Computed values

| Crystal | Space group | System | observed | Method | Remark | Result |
|---|---|---|---|---|---|---|
| triclinic Br₈In₂SnU | #2 | - | - | HSE | - | theoretical energy band gap 2.0 eV |
| 1T-zirconium disulfide | - | - | - | r²SCAN+rVV10 | - | n-type DOS effective mass 2.1 m_e; 300 K effective density of conduction-band states NC 7.7e+19 cm^-3; energy separation between the two lowest conduction bands 2.15 eV; effective mass of holes 0.81 m_e; hole DOS mass mdh 2.9 m_e; VB effective density of states at 300 K 1.2e+20 cm^-3 |
| orthorhombic Ag₂BaO₃SeSi | #35 | - | - | MACE-MPA-0+D3(BJ) (machine-learned potential) | doubtful: it relaxed to a cell whose proportions differ from the given one's by over 8%; without LO-TO splitting | maximum zone-center phonon frequency (no LO-TO splitting) 907 cm⁻¹ |
| tetragonal InSc | #123 | - | - | r²SCAN | - | bulk modulus K 72 GPa |
| orthorhombic copper zinc silicon sulfide | - | - | smallest direct gap 3.32 eV (wurtz-stannite, 300 K), band gap 2.99 eV (wurtz-stannite, indirect, E perpendicular to c, extrapolated to 0 K) | HSE | - | theoretical smallest direct band-gap energy Eg,dir 2.67 eV; theoretical E_gap with SO coupling 2.67 eV |
| tetragonal IrMn₃ | #123 | - | - | r²SCAN | - | magnetization 0.91 T; P(EF) 4 % |
| Zn3S2Se | P63mc | - | - | B3PW91 | - | theoretical energy band gap 3.2 eV |
| monoclinic BIr₃Sb | #11 | - | - | r²SCAN+rVV10 | - | calculated density 15.39 g/cm3; energy above the convex hull of competing phases 181 meV per atom; atomization energy per atom 6.44 eV atom⁻¹; total density of states (TDOS) at EF 0.41 per eV per atom |
| tetragonal Ca₂Ge₇O₁₆ | #117 | O vacancy, Wyckoff site 8i, x = 0.0, y = 0.38, z = 0.25 | - | DD-RSH-CAM | further charges may be stable | (0/+2) defect level above the top of the valence band 4.54 eV; (0/+2) defect level below the bottom of the conduction band 2.80 eV |
| stannite Cu2HgGeS4 | I-42m | electrons | - | HSE06+SOC | - | Seebeck coefficient (1e+18 cm⁻³ doping, 300 K) -254 μV/K; Seebeck coefficient (1e+19 cm⁻³ doping, 300 K) -96 μV/K; Seebeck coefficient (1e+20 cm⁻³ doping, 300 K) -28 μV/K |
| orthorhombic AsFeSe | #31 | - | - | r²SCAN | - | electric field gradient Vzz at Se 13.3 ×10²¹ V/m²; EFG asymmetry parameter η at the Se site 0.03 |
| Ni₃Cu deposited on a-Al₂O₃ | - | - | - | r²SCAN | a learned potential made the glass | work function of the metal surface exposed by separating the interface 4.36 eV; work of separation with slabs frozen at the interface geometry 1.45 J m⁻² |
| orthorhombic Ca₂GaS₅Sc | #36 | - | - | r²SCAN | - | ΔE(VB1–VB2) 0.00 eV |
| cubic AlGaLaSc | #216 | - | - | r²SCAN | - | L* 82; color coordinate a* 2; b* 0.00; CIELAB chroma C* 2 |
| Y2CuIn8 | P4/mmm | - | - | r²SCAN | - | interband part of Im ε(ω) at a photon energy of 3 eV 11; interband part of Im ε(ω) at a photon energy of 5 eV 5.6 |
| Ba2La4Sb3O2 | I4/mmm | - | - | r²SCAN+rVV10 | - | electric field gradient Vzz at Ba -4.75 ×10²¹ V/m²; EFG asymmetry parameter η at the Ba site 0.00; magnitude of the Ba quadrupole coupling constant 27.1 MHz; highest ν_NQR(Ba) 13.6 MHz; electric field gradient Vzz at La -11.6 ×10²¹ V/m²; EFG asymmetry parameter η at the La site 0.31 |
| trigonal C₄NbSiTa₂ | #156 | - | - | r²SCAN | - | bulk modulus K 213 GPa |
| orthorhombic BSe₆Y₃ | #36 | - | - | r²SCAN+rVV10 shifted to the HSE06 gap | - | refractive index extrapolated to infinite wavelength 2.62; electronic part of the relative permittivity (εel) 6.88; index of refraction n for 589 nm light 2.84; zero-frequency electronic birefringence Δn(0) 0.068; Δn at 589 nm 0.099; direct absorption onset at α = 1 μm⁻¹ 2.55 eV |
| Bi3SbO2S4 | Cm | at 6 GPa | - | LDA | - | hole effective mass (harmonic mean over directions) 0.828 m_e |
| orthorhombic AlMoTi₃ | #63 | - | - | r²SCAN | - | interband part of Im ε(ω) at a photon energy of 3 eV 20; interband part of Im ε(ω) at a photon energy of 5 eV 8.3 |
| tetragonal Cu₂HfRh | #139 | - | - | r²SCAN | - | bare Drude plasma energy 4.91 eV; lowest bare plasma energy over all polarisations 4.15 eV; lowest plasmon frequency 14.04 eV; solar absorptance of an opaque sample 50 %; visible light transmittance of a 10 nm film 19 %; bandwidth of hyperbolic dispersion 0.00 eV |
| LaB6 | Pm-3m | (111) surface, ending in 3 B over La | work function 2.8 eV (single crystal, (111) face, 300 K, field-emission retarding potential) | r²SCAN | - | vacuum work function 3.8 eV |
| LaHo3S6 | P21/m | - | - | r²SCAN shifted to the HSE06 gap | 4f levels left out | theoretical absorption onset energy minus bandgap 0.76 eV; direct absorption onset at α = 10 μm⁻¹ 3.71 eV; absorption coefficient at 589 nm from direct transitions 0.025 per μm; photovoltaic efficiency limit of a 0.5 μm film from direct optical transitions 8.4 % |
| triclinic Ba₂CrN₃ | #2 | - | - | r²SCAN | - | εs 20 |
| monoclinic Co₂CuNi | #11 | [100] axis strained uniaxially by -1.5% | - | PET-OMat-S (machine-learned potential) | - | cell volume per atom 11 Å³/atom |
| monoclinic C₁₃H₉BrF₅N | #7 | - | - | r²SCAN+rVV10 | - | E_above_hull 313 meV per atom; atomization energy per atom 4.94 eV atom⁻¹; calculated density 1.80 g/cm3 |
| hexagonal CdGaNd | #189 | - | - | r²SCAN+SOC | The undoped crystal's own electrons and holes change the coefficient by 10 μV/K or more up to 10²⁰ per cm³ at 300 K, up to 10²¹ at 600 K and up to 10²¹ at 900 K, and the second set's often at heavier doping and lower temperature too. Those values, of which some even have their sign reversed, hang on the overlap, and on giving electrons and holes the same relaxation time. r2SCAN can close a real gap. In the DFT code and without spin-orbit coupling, HSE06 gives these bands no gap | Seebeck coefficient S of the undoped material at 300 K -22 μV/K; Seebeck coefficient S of the undoped material at 600 K -28 μV/K; Seebeck coefficient S of the undoped material at 900 K -24 μV/K |
| murdochite-type Ni6MnO8 | Fm-3m | (100) surface, ending in O over Ni4O2, from the bulk band edges | - | HSE | - | surface ionization potential 6.3 eV |
| tetragonal Al₅Ir₄Pt | #123 | - | - | LDA | - | DOS near EF (about ±0.2 eV) 0.201 states/eV per atom |
| SrScPt | P4/nmm | - | - | r²SCAN | - | ωp 2.86 eV; root mean square (RMS) electron velocity on the Fermi surface 2.99 ×10⁵ m/s; λ × ρ0 20.0 ×10⁻¹⁶ Ω m²; ħω_p,min 1.71 eV; maximum plasma frequency 3.28 eV; electrical resistivity times electron mean free path (ρ·λ) for transport along the best axis 15.4 ×10⁻¹⁶ Ω m² |
| Ba2ScHfSe6 | Fm-3m | - | - | r²SCAN+rVV10 | - | stiffness coefficient c11 124 GPa; stiffness coefficient c12 31.1 GPa; stiffness coefficient c44 22.2 GPa |
| cubic AuCaScSn | #216 | - | - | r²SCAN | - | volume-normalised absorption cross-section of a small spherical particle in water over 400–700 nm 17 μm²/μm³; volume-normalised absorption cross-section of a small spherical particle in water over 700–1350 nm 7.4 μm²/μm³ |